NaZrS2 [R-3m] by r2SCAN => zirconium 4d density of states at the Fermi energy per eV per zirconium atom 1.16, sulfur 3p density of states at the Fermi energy per eV per sulfur atom 0.11
Ca3 S1 Se2 [Immm] by r²SCAN+rVV10 shifted to the HSE06 gap => direct optical absorption onset E_onset at 1 μm⁻¹ 3.90 eV, calculated absorption onset relative to the band gap 0.88 eV, direct optical absorption onset E_onset at 10 μm⁻¹ 4.08 eV, direct optical absorption coefficient α at λ = 589 nm 0.00 per μm, photovoltaic efficiency limit of a 0.5 μm film from direct optical transitions 0.1 %
ordered Al0.75In0.25N [P-43m] by PBE0 (remark: doubtful: it includes the strain energy of another functional's geometry) => mixing energy relative to AlN and InN in the F-43m structure 58.69 meV atom⁻¹
ω-niobium [P6/mmm] by PBEsol => volume per atom 18 Å^3/atom [experiment: Nb (Im-3m): volume = 17.98 Å³/atom (diffraction)]
Au2 Hf1 [I4/mmm], P = 9 GPa by r2SCAN => volumetric change -4.587 %
Sr2SI2 [R-3m] by HSE06+BSE => ground-state direct-exciton binding energy 0.570 eV, E_X (lowest bright state) 3.877 eV, refractive index at 589 nm including excitonic effects 2.227
ordered HgGeAs0.5P1.5 [C2], Al atom occupying a Ge lattice site (Al_{Ge}) by HSE06 => (0/-1) defect level above the top of the valence band 0.00 eV, (0/-1) defect level below the bottom of the conduction band 0.49 eV
La2Au4InAl3 [P-4m2] by r2SCAN => abs. cross section per particle volume (small sphere in water, 400–700 nm) 24 μm²/μm³, abs. cross section per particle volume (small sphere in water, 700–1350 nm) 6.4 μm²/μm³